Computed values

* Sn3P4 [P-43m]: DFT-LDA theoretical band gap 0.75 eV
* Ti4SbN2S [P-6m2]: hybrid DFT (HSE06) theoretical band gap 0.00 eV
* CsVP2S7 [C2]: hybrid DFT (HSE06) theoretical band gap 2.46 eV
* Mo4AlGeC2 [P-6m2], +2.4% biaxial strain in the (10-10) plane, other dimensions held: hybrid DFT (HSE06) theoretical band gap 0.00 eV
* PdCuGa [P3m1]: DFT (r2SCAN) theoretical band gap 0.00 eV
* (11-20)-oriented HgSnBi2 surface [R-3m], 6.6 Å film: rev-vdW-DF2 theoretical band gap 0.00 eV
* Rb2TeBr2Cl2I2 [C2/m], -4.5% uniaxial strain along [010]: MN12-SX theoretical band gap 2.39 eV
* Li2B3O4N [Cmc21]: hybrid DFT (HSE06) theoretical band gap 7.59 eV
* HfTiZr2O2 [P1]: hybrid DFT (HSE06) theoretical band gap 0.00 eV
* KYTe2 [R-3m]: hybrid DFT (HSE06) theoretical band gap 2.03 eV
* SrCaMg4O6 [C2/m], +1% biaxial strain in the (001) plane: TASK theoretical band gap 5.34 eV
* Ca6SnS8 [Fm-3m]: hybrid DFT (HSE06) theoretical band gap 2.17 eV
* Rb2NaLiSe2 [P-4m2], on the lattice of Cs2NaLiSe2: hybrid DFT (HSE06) theoretical band gap 2.91 eV
* ZnN6 [P21/c], +1.5% biaxial strain in the (100) plane: r²SCAN+rVV10 theoretical band gap 3.84 eV
* BaMgSiSn2 [I-4m2]: PBEsol+SOC theoretical band gap 0.00 eV
* Cd2(SO4)(OH)2 [C2/c]: hybrid DFT (HSE06) theoretical band gap 4.57 eV
* PrCdGa [P-62m]: DFT (r2SCAN) (remark: 4f levels left out) theoretical band gap 0.00 eV
* C13H21NO3 [P21]: r²SCAN+rVV10 theoretical band gap 3.58 eV
* CsK2Ho(PO4)2 [P-3m1]: hybrid DFT (HSE06) (remark: 4f levels left out) theoretical band gap 6.80 eV
* Cs3PaCl7 [Cm]: hybrid DFT (HSE06) theoretical band gap 3.28 eV
* N [R-3c], +1.2% shear strain between [1-100] and [11-20]: rev-vdW-DF2 theoretical band gap 7.03 eV [expt.: N2 (Pa-3): optical gap = 8.5 eV (film, 6 K, VUV absorption)]
* Ba5BeTa24O66 [P3]: hybrid DFT (HSE06) theoretical band gap 4.94 eV
* FeClO2 [P2/c]: hybrid DFT (HSE06) theoretical band gap 1.87 eV
* Bi2TaPO8 [P2/c]: hybrid DFT (HSE06) theoretical band gap 5.09 eV
* Ba2HFI2 [P-4m2], +0.8% uniaxial strain along [110]: hybrid DFT (HSE06) theoretical band gap 4.47 eV
* NiRuF6 [P312], -1% uniaxial strain along [1-100]: DFT (PBEsol) theoretical band gap 0.00 eV
* Li3CoMn2O6 [C2]: r²SCAN+U theoretical band gap 1.38 eV
* In8Ga6AlMoF32 [C2/m]: hybrid DFT (HSE06) theoretical band gap 3.35 eV
* BN [P-6m2], at 3 GPa: rev-vdW-DF2 theoretical band gap 4.24 eV [expt.: BN (P-6m2) at ambient pressure: optical gap = 6.04 eV (deep-UV cryogenic micro-photoluminescence of the exciton)]
* Rb4ZnCdGeSn [Cm], Cm order with 100% unlike pairs: B1WC theoretical band gap 1.01 eV
* K2Na2SSe [P4mm]: LAK theoretical band gap 3.02 eV
* HfMn4Ni15 [P4/mmm]: DFT (r2SCAN) theoretical band gap 0.00 eV